According to r2SCAN, averaged at 300 K, AgYTe2 in P3m1 has an avg. mh* of 0.56 m₀.
According to PBE+D3(BJ), a 2D sheet of Nb2 Ni1 S5 in Cmcm, #63 (2 layers) has a cleaving energy of 0.49 J m-2.
According to rev-vdW-DF2, Sn2SF2 in C2/m has a formation energy per atom of -1.58 eV per atom.
According to DFT-PBEsol, CsRuPt3P2 in P4/nmm has a net spin moment of 0.00 μ_B/atom.
At the DFT-HSE06 level, Ba1 N4 Sn2 Sr1 in I-4, #82 shows a computed Eg^dir of 2.27 eV.
At the PET-MAD-S 1.6 (machine-learned potential) level, As1 Nb2 P1 in Imm2, #44 shows a formation energy per atom of -0.94 eV per atom.
In experiments on unstrained Ge (diamond, Fd-3m), the density is 5.36 g/cm³ (293 K). According to DFT-PBEsol, diamond-cubic germanium in Fd-3m, #227 (-0.75% biaxial strain in the (001) plane) has a density of 5.339 g/cm3, an average nearest-neighbour interatomic distance of 2.448 Å, a minimum first-shell coordination distance d_min of Ge of 2.448 Å, a longest Ge–neighbour distance in the first coordination sphere of 2.448 Å and a strain perpendicular to the (001) plane of 0.569 %.
According to DFT-r2SCAN, Al2 Co1 Zn2 in I4/mmm, #139 (remark: the magnetic order is undecided) has a net spin moment of 0.08 μ_B/atom.
At the DFT-PBE level, Co3 Fe2 Ni3 in R-3m, #166 shows a net spin moment of 1.58 μ_B/atom.
At the r2SCAN+rVV10 level, Cl2 Cs1 Na1 in R-3m, #166 shows a density of 3.13 g/cm3, a signed distance to the hull of all other phases (positive above) of 74 meV/atom and an energy of cohesion of 3.30 eV per atom.
At the the Hubbard-I limit (on PBEsol, with multiplets scaled to measurement) level, La1 Sb1 Sm1 in I4/mmm, #139 shows an unoccupied 4f state energy measured from the Fermi energy of 0.45 eV and a lanthanide valence in the Hubbard-I approximation of 3.
At the vdW-DF2 level, N2 Ti1 Zr1 in R-3m, #166 shows a mean density of states in a window of roughly ±0.2 eV centred on EF of 0.408 states/eV per atom and a mean Fermi velocity ⟨vF⟩ of 6.421 10⁵ m/s.
According to DFT-r2SCAN, LiCuFeF6 in Pc has a spin polarisation of the current along its most favourable direction of 0.0 %, a max. AM spin splitting of 0.00 eV, an avg. altermagnetic splitting ΔE_avg of 0.000 eV and an energy of the lowest non-altermagnetic order relative to the lowest altermagnetic order of -0.6 meV per magnetic atom.
At the DFT-PBEsol level, As2 Ca1 Cd2 in P-3m1, #164 shows a bulk elastic modulus of 56 GPa.
According to vdW-DF-cx, TlTa2Se4 in P3m1 has a formation energy per atom of -0.73 eV per atom.
In experiments on Li2BeH4 (P21/c), the volume is 8.76 Å³/atom (293 K, diffraction). According to DFT-r2SCAN, lithium tetrahydroberyllate (Li2BeH4) in Pc, #7 (no spin) has a volume of 9.1 Å^3/atom.
At the r2SCAN+rVV10 level, silicon dicarbodiimide (Si(CN2)2) in P-4, #81 shows a frequency of the lowest-lying optical mode of 135 cm-1, a frequency of the highest optical mode at the Γ point (LO–TO splitting included) of 2346 cm-1 and a combined spectral width of the hyperbolic regions of 339 cm-1.
According to DFT-HSE06, RbGaGe2S6 in P1 has a computed Eg^dir of 3.83 eV.
At the r2SCAN+U level, Cr1 F6 K1 V1 in F-43m, #216 shows a maximum magnetic moment on an individual atom of 2.37 Bohr magnetons, a saturation magnetization of 0.00 T and a ferromagnetic stabilization energy relative to the lowest competing magnetic order of -65 meV per magnetic atom.
At the DFT-PBEsol level, AgAl in P-6m2 shows a computed energy band gap of 0.00 eV.
At the r2SCAN+rVV10 level, K2BaBr4 in I-42d shows a density of 3.85 g/cm3, a signed distance to the hull of all other phases (positive above) of 2 meV/atom and an energy of cohesion of 3.65 eV per atom.
At the PET-OMat-S (machine-learned potential) level, C4 Nb3 Ta1 in Pm-3m, #221 shows a polycrystalline shear modulus in the Voigt-Reuss-Hill approximation of 159.0 GPa, an isotropic Young's modulus in the Voigt–Reuss–Hill (VRH) scheme of 403.7 GPa, a maximum zone-centre vibrational frequency of the computational cell of 552.9 cm-1 and a mixing energy relative to TaC and NbC in the Fm-3m structure of -1.693 meV/atom.
According to HSE06@PBE, Li2 Mo1 O6 Zr1 in R3, #146 (at 7.5 GPa) has a computed energy band gap of 4.50 eV.
According to r2SCAN+rVV10, La2BrCl2 in C2/m has a net spin moment of 0.00 μ_B/atom.